Simulation summary

r²SCAN gives VAgAu4 in Pmmm a bulk modulus of 135 GPa.
r2SCAN+U gives MnNbVO₆ in Cm a bulk modulus of 108 GPa.
r²SCAN gives Zr₂CoAs in P2₁/m a bulk modulus of 137 GPa.
r²SCAN gives Ba2ZnF6 in P21/c a bulk modulus of 38 GPa.
r²SCAN predicts that V₂W₂Mo₃ in C2/m has a bulk modulus of 266 GPa.
r²SCAN predicts that Ga₃AlPBi₃ in Pmm2 has a bulk modulus of 51 GPa.
r²SCAN gives ZnP₄O₁₁ (zinc ultraphosphate) in P-1 a bulk modulus of 36 GPa.
r²SCAN predicts that ZrNbMoIr in F-43m has a bulk modulus of 220 GPa.
r2SCAN+rVV10 predicts that Sr4As2Se in Fd-3m has a bulk modulus of 33 GPa.
r²SCAN gives HfMn5Al7 in Imm2 a bulk modulus of 102 GPa.
r²SCAN predicts that CaAg3O4 in Pm-3n has a bulk modulus of 136 GPa.
r2SCAN+rVV10 gives NiGeSe3 in C2/m a bulk modulus of 28 GPa.
Experiment gives Mg2TiO4 (Fd-3m) a bulk modulus of 152 GPa (cubic inverse spinel, ultrasonic measurements). r²SCAN gives normal spinel magnesium orthotitanate a bulk modulus of 167 GPa.
PET-OMat-S (machine-learned potential) gives La₂Ru₄ZnSi₃ in P-4m2 a bulk modulus of 139 GPa.
Experimentally, SrLa2Al2O7 (I4/mmm) has a bulk modulus of 137 GPa. r2SCAN+rVV10 predicts that Ruddlesden-Popper SrLa₂Al₂O₇ has a bulk modulus of 181 GPa.
r²SCAN predicts that ZrTcO₄ in P2/c has a bulk modulus of 203 GPa.